Simulation summary

Calculations on hexagonal nitrogen (P63/mmc) with DD-r²SCANH yield a theoretical smallest direct gap of 14.59 eV. Experiment gives N2 (Pa-3) an optical gap of 8.5 eV (film, 6 K, VUV absorption).